Experimentally, TlHgCl3 (Pnma) has a band gap of 2.74 eV (single crystal, 292 K, optical absorption edge). According to HSE06 hybrid DFT, TlHgCl3 (Pnma) (on the r2SCAN+rVV10 structure) has a calculated electronic band gap of 3.46 eV. According to r2SCAN meta-GGA, chromium oxide (Cr8O21) (P1, no. 1) (remark: without LO-TO splitting) has a maximum zone-center phonon frequency (no LO-TO splitting) of 1089 cm-1.